Simulation summary

HSE06 gives Pt2B (P6_3/mmc) ((0001) biaxial strain, ε = +0.75%) a volume of 12.8 Å³ per atom. r2SCAN predicts that ScWMo4 (C2/m) has an energy of formation of 0.04 eV per atom. r2SCAN+rVV10 predicts that Ta2Se (P4/nmm) has a highest phonon frequency of 217 cm-1, a mean phonon frequency of 145 cm-1, a Debye temperature of the mean phonon frequency of 279 K, a widest phonon gap of 0 cm-1, a zero point energy of 27.0 meV/atom and an isochoric specific heat at 298 K of 0.162 J/(g K). When Ta2Se (P4/nmm) is measured, the Debye temperature is 271 K (layered tetragonal, tP6, ceramic, calorimetric, heat capacity). r2SCANh predicts that Ca12Bi7GaGe12O48 (R-3) has a net moment of 0.00 μB per atom. r2SCAN predicts that MgNb2B2 (P4/mbm) has an energy of formation of -0.35 eV per atom. r2SCAN+rVV10 gives BaRhS2 (Cmcm) a field gradient Vzz (Ba) of -7.91 ×10²¹ V/m², a field gradient's asymmetry (Ba) of 1, a quadrupole coupling size (Ba) of 45.2 MHz, a highest NQR line (Ba) of 26.0 MHz, a field gradient Vzz (Rh) of -3.01 ×10²¹ V/m² and a field gradient's asymmetry (Rh) of 0.78. r2SCAN+U gives Tl2WF6 (P2_1/c) a sizes of spin moments (with spin-orbit coupling, W) of 0.91 μB and a net spin moment (with spin-orbit coupling) of 1.96 μB per formula unit. r2SCAN + SOC predicts that mobile holes (h⁺) in LaYO2 (R-3m) (remark: The undoped crystal's own electrons and holes change the coefficient by 10 μV/K or more up to 10²⁰ per cm³ at 300 K, up to 10²¹ at 600 K and up to 10²¹ at 900 K, and the second set's often at heavier doping and lower temperature too. Those values, of which some even have their sign reversed, hang on the overlap, and on giving electrons and holes the same relaxation time. r2SCAN can close a real gap. HSE06 gives these bands no gap) has a highest power factor over relaxation time (300 K) of 9.5 ×10¹⁰ W/(m K² s), a highest power factor over relaxation time (600 K) of 14 ×10¹⁰ W/(m K² s) and a highest power factor over relaxation time (900 K) of 11 ×10¹⁰ W/(m K² s). r2SCAN gives LaGdNi4In2 (Pmm2) a plasma frequency of 3.57 eV, a rms Fermi velocity of 4.40 ×10⁵ m/s, a resistivity times mean free path of 18.2 ×10⁻¹⁶ Ω m², a lowest plasma frequency of 3.19 eV, a highest plasma frequency of 3.97 eV and a resistivity times mean free path along best axis of 14.9 ×10⁻¹⁶ Ω m². LDA predicts that Co4Au5 (I4/mmm) (ferromagnetic order) (remark: doubtful: it includes the strain energy of another functional's geometry) has an energy of formation of 0.25 eV per atom. r2SCAN predicts that Ca2SiF8 (C2/m) (T = 300 K) has a cubic forces at classical thermal displacements percent of harmonic of 15 and a tunnelling percent of conductivity of 9. rev-vdW-DF2 predicts that TlTbSe2 (R-3m) has an energy of formation of -1.40 eV per atom. HSEsol gives Cu2CdSnTe4 (I-42m) a computed smallest direct gap of 0.579 eV. r2SCAN predicts that the Sr5CaZn6(100) surface (Cmmm) (8.0 Å thick) has a mean distance to the nearest neighbour of 3.201 Å, a distance between the film's outermost nuclei of 5.563 Å and a shortest distance between two atoms of 3.057 Å. r2SCAN + SOC predicts that CuCoZrS4 (Imma) (remark: The undoped crystal's own electrons and holes change the coefficient by 10 μV/K or more up to 10¹⁸ per cm³ at 300 K, up to 10²⁰ at 600 K and up to 10²⁰ at 900 K, and the second set's often at heavier doping and lower temperature too. Those values, of which some even have their sign reversed, hang on the gap, and on giving electrons and holes the same relaxation time. r2SCAN usually makes a gap too narrow) has a undoped conductivity over relaxation time (a, 300 K) of 0.014 ×10¹⁸ per Ω m s, a undoped conductivity over relaxation time (a, 600 K) of 0.80 ×10¹⁸ per Ω m s, a undoped conductivity over relaxation time (a, 900 K) of 3.9 ×10¹⁸ per Ω m s, a undoped conductivity over relaxation time (b, 300 K) of 0.010 ×10¹⁸ per Ω m s, a undoped conductivity over relaxation time (b, 600 K) of 0.60 ×10¹⁸ per Ω m s and a undoped conductivity over relaxation time (b, 900 K) of 2.9 ×10¹⁸ per Ω m s. r2SCAN gives NbMnSi (P-62m) a mean phonon frequency (Nb) of 185 cm-1, a mean phonon frequency (Mn) of 223 cm-1 and a mean phonon frequency (Si) of 350 cm-1. HSE06 gives SrBiFeTiO6 (R3) a computed band gap of 3.63 eV. r2SCAN predicts that Y2NiIr4Si3 (P-4m2) has a computed band gap of 0.00 eV. r2SCAN gives ScAg2In4 (P4/mmm) a width of hyperbolic range of 0.00 eV and a mean interband ε2 from 800 to 2500 nm of 31. r2SCAN gives pyrite-type NiSe2 (Pa-3) a computed band gap of 0.41 eV. r2SCAN gives Zr2Cu2SnSiAs2 (P-4m2) an interband ε2 (0.5 eV) of 48, an interband ε2 (0.75 eV) of 38, an interband ε2 (1 eV) of 25, an interband ε2 (1.25 eV) of 21, an interband ε2 (1.5 eV) of 22 and an interband ε2 (2 eV) of 21. LDA gives SiBr4 (I-43m) (under 1 GPa) a hole mass (harmonic mean over directions) of 1.345 m_e. r2SCAN with HSE06 band edges predicts that Mg(Sc) in MgAgAs-type ScAuSn (optimal growth conditions for forming the defect) has a formation energy with Fermi level at valence band top (charge 0) of 0.20 eV and a formation energy with Fermi level at valence band top (charge -1) of 0.22 eV. r2SCAN+D3(BJ) predicts that MgCd2S3 (P-3m1) (+4.5% biaxial strain in the (0001) plane) has an energy relative to the unstrained cell of 34.18 meV/atom and a mean in-plane stress, positive in tension of 6.046 GPa.